First-principles data

[r2SCAN+rVV10 shifted to the HSE06 gap] ordered Cs1.5Na0.5Te (Ibam): refractive index at long wavelengths = 2.02, electronic permittivity = 4.06, refractive index at 589 nm = 2.16, birefringence at long wavelengths = 0.040, birefringence at 589 nm = 0.066, onset of direct absorption at 1 per μm = 2.88 eV
[r²SCAN] LaRhN (P42/mmc): field gradient Vzz (N) = -1.93 ×10²¹ V/m², field gradient's asymmetry (N) = 0.12, quadrupole coupling size (N) = 0.953 MHz, highest NQR line (N) = 0.743 MHz
[r²SCAN] SrPd3Hf4O12 (Im-3): nearest neighbours (Pd–O) = 2.06 Å, nearest neighbours (Hf–O) = 2.09 Å, nearest neighbours (Sr–O) = 2.72 Å
[r²SCAN] TiW (P21/m): states at the Fermi level = 1.06 per eV per atom
[r2SCAN+rVV10 shifted to the HSE06 gap] K2LiTe2 (C2/m): calculated onset above band gap = 0.24 eV, onset of direct absorption at 10 per μm = 2.33 eV, direct absorption at 589 nm = 0.00 per μm, efficiency of an ideal solar cell 0.5 μm thick by direct absorption = 15.7 %
[r2SCAN+U] Cs3Mn3V4O16 (P-1): volume = 16.8 Å³/atom; vs experiment: volume 16.60 Å³/atom (diffraction)
[HSE06] BeSiO3 (P21): calculated least direct gap = 7.66 eV
[r²SCAN] Ca2Ru2Si2B (C2/m): electrons per atom (filled shells, Ru 4d) = 7.6, band centre from the Fermi level (filled shells, Ru 4d) = -2.73 eV, electrons per atom (filled shells, Si 3p) = 3.1, band centre from the Fermi level (filled shells, Si 3p) = -2.92 eV, electrons per atom (filled shells, B 2p) = 2.4, band centre from the Fermi level (filled shells, B 2p) = -2.83 eV
[WC] lithium gallate (LiGaO2) (I-42d), (110)-oriented surface, 9.5 Å film: surface electron affinity = 3.52 eV
[r²SCAN] TaRu3Al2 (P4/mmm): calculated band gap with spin-orbit coupling = 0.00 eV
[r²SCAN] HfCoB4 (Pbam): resistivity times mean free path along worst axis = 31.8 ×10⁻¹⁶ Ω m²
[r²SCAN] CaCuIn2 (Cmcm): states at the Fermi level per eV per atom of its element (Ca 3d) = 0.31, states at the Fermi level per eV per atom of its element (Cu 3d) = 0.049, states at the Fermi level per eV per atom of its element (In 5s) = 0.050, states at the Fermi level per eV per atom of its element (In 5p) = 0.27
[HSE06] β-Si3N4 (P63/m), O on N's site next to P on Si's site: binding energy (positive if they attract) (O_N(+1) + P_Si(+1) → O_N–P_Si(+2)) = -1.29 eV
[SevenNet-l3i5 (machine-learned potential)] InGa3SbAs3 (Amm2), at 0.5 GPa: volume = 26.4 Å³/atom
[r²SCAN] Ti4MoIr3 (I4/mmm): states at Fermi level with spin-orbit coupling = 0.51 per eV per atom
[r²SCAN] Nb4SnC2Bi (P-6m2): field gradient Vzz (Sn) = -28.9 ×10²¹ V/m², field gradient's asymmetry (Sn) = 0.00, field gradient Vzz (C) = 0.14 ×10²¹ V/m², field gradient's asymmetry (C) = 0.00, field gradient Vzz (Bi) = -42.7 ×10²¹ V/m², field gradient's asymmetry (Bi) = 0.00
[r2SCAN+rVV10] AuInHfO5 (P21): calculated least direct gap = 2.19 eV
[PBEsol + SOC] CaSn (Cmcm): plasma energy = 3.1 eV, root mean square Fermi speed = 0.43 ×10⁶ m/s, states of both spins at Fermi level = 0.58 per eV per atom, electron phonon coupling lambda = 0.40, transport electron phonon coupling = 0.40, phonon energy below which half of the transport coupling lies = 10 meV
[r2SCAN + SOC] RbKNa2O2 (P-3m1): valence spin splitting = 0.00 meV, valence spin splitting coefficient α = 0.00 eV Å, conduction spin splitting = 0.00 meV, conduction spin splitting coefficient α = 0.00 eV Å
[dielectric-dependent PBE0] a-InPO4/GaN stack (remark: a learned potential made the glass): calculated insulator gap = 5.993 eV
[PBEsol] IrCu2Al3 (P4/mmm), neutral iridium-on-copper antisite defect (IrCu), 24-atom cell, from the pure elements: defect formation energy = -1.73 eV
[r²SCAN] Sr2Pt4Zn3Al (P-4m2), copper replacing platinum (CuPt) (site 2 of 3), 5% Cu: density of states within about 0.4 eV of the Fermi level = 0.338 states/eV per atom
[r²SCAN] Mn3FePt12 (P4/mmm) (remark: metallic, and in good metals electrons carry most of the heat): bulk over shear modulus = 2.50, longitudinal sound speed = 4.47 km/s, transverse sound speed = 2.28 km/s, mean sound speed = 2.56 km/s, Debye temperature = 309 K, minimum lattice thermal conductivity = 0.83 W/(m K)
[HSE06 + SOC] Zr3Pd4As4 (Pm): undoped Seebeck coefficient with scattering by density of states (300 K) = 0 μV/K, undoped Seebeck coefficient with scattering by density of states (600 K) = 0 μV/K, undoped Seebeck coefficient with scattering by density of states (900 K) = 2 μV/K
[r²SCAN] Ba3Pb2(BO3)3Cl (C2221): bulk over shear modulus = 2.25, longitudinal sound speed = 3.89 km/s, transverse sound speed = 2.06 km/s, mean sound speed = 2.30 km/s, Debye temperature = 268 K, minimum lattice thermal conductivity = 0.68 W/(m K)
[PET-MAD-S 1.6 (machine-learned potential)] Hf2Al2C (R-3m): energy of formation = -0.53 eV/atom
[r²SCAN] GdLuCu2O2S2 (P4mm), 155Gd Mössbauer spectrum: isomer shift against a source in SmPd3 (Gd) = 0.50 mm/s, quadrupole coupling (Gd) = 4.17 mm/s, field gradient Vzz (Gd) = 9.47 ×10²¹ V/m², field gradient's asymmetry (Gd) = 0.00
[r²SCAN] VP4 (C2/c): volume = 16.6 Å³/atom
[r2SCAN shifted to the HSE06 gap + SOC] InRhI6 (C2): refractive index at long wavelengths = 2.54, electronic permittivity = 6.47, refractive index at 589 nm = 3.14, birefringence at long wavelengths = 0.098, birefringence at 589 nm = 0.208, onset of direct absorption at 1 per μm = 2.21 eV
[HSE06] H (interstitial) at the boundary between the Si0.5Ge0.5 layer and the underlying Ge(001), 1.55×10¹⁴ per cm² (remark: the alloy is an ordered stand-in): segregation energy (from the interior of Ge) = -0.14 eV, segregation energy (from the interior of Si0.5Ge0.5) = 0.03 eV, partition energy (inside Si0.5Ge0.5 less inside Ge) = -0.18 eV
[r2SCAN+rVV10] chromium sulfide bromide (CrSBr) (Pmmn): bulk modulus = 33 GPa; vs experiment: bulk modulus 17.15 GPa (powder)
[PBEsol] TiAl2 (Cmmm), +4.5% shear strain between [100] and [001]: lowest optical phonon at the zone centre (negative if imaginary) = 217.9 cm⁻¹